First-principles data

When GeO2 (C2/c) is calculated with r2SCAN meta-GGA, the calculated minimum direct band gap is 4.09 eV. Experiment gives GeO2 (rutile, P42/mnm) a band gap of 4.68 eV (10 K, optical absorption).
When monoclinic AuAlSe2 (C2/c) is calculated with r2SCAN meta-GGA, the average distance from Se to its 4 nearest neighbors is 2.529 Å.
When rhombohedral Ti2PtN (R-3m) is calculated with r2SCAN meta-GGA, the Bader partial charge averaged over Ti sites is 1.58 e, the Bader partial charge averaged over Pt sites is -1.29 e and the Bader partial charge averaged over N sites is -1.87 e.
When tetragonal KRh2As2 (I4/mmm) is calculated with r2SCAN meta-GGA, the number of electrons in occupied 3p states per K atom is 6.0, the occupied K 3p band centre relative to EF is -15.34 eV, the number of electrons in occupied 4d states per Rh atom is 8.2, the occupied Rh 4d band centre relative to EF is -3.50 eV, the number of electrons in occupied 4s states per As atom is 1.7 and the occupied As 4s band centre relative to EF is -11.96 eV.
We ran r2SCAN meta-GGA on monoclinic Au2Si (C2/m) and found that its D(EF) with spin-orbit interaction is 0.32 per eV per atom.
We ran r2SCAN+U on monoclinic Mg3FeSi2O8 (P2_1/c) and found that its magnetic moment on the iron atom is 3.48 μB.
When CaFe4As12 skutterudite is calculated with r2SCAN meta-GGA, the D_calc is 6.72 g/cm³, the formation energy ΔEcp relative to the most competing phases is 3 meV/atom, the atomisation energy per atom is 3.50 eV per atom and the D(EF) is 0.34 per eV per atom.
We ran r2SCAN meta-GGA on tetragonal YSc2Mg (I4/mmm) and found that its electric field gradient Vzz at Y is 0.57 ×10²¹ V/m², its EFG asymmetry (Y) is 0.00, its electric field gradient Vzz at Mg is -0.44 ×10²¹ V/m², its EFG asymmetry (Mg) is 0.00, its Mg quadrupolar coupling magnitude is 2.12 MHz and its highest zero-field quadrupole resonance frequency of the Mg nuclei is 0.637 MHz.